Simulation summary

| Crystal | Symmetry | Theory | Bandgap (r2SCAN, SOC included) [eV] | observed |
|---|---|---|---|---|
| Ag<sub>2</sub>GeS<sub>3</sub> | Imm2, no. 44 | r2SCAN+SOC | 0.15 | Ag2GeS3 (Cmc21): band gap = 1.98 eV (optical absorption edge) |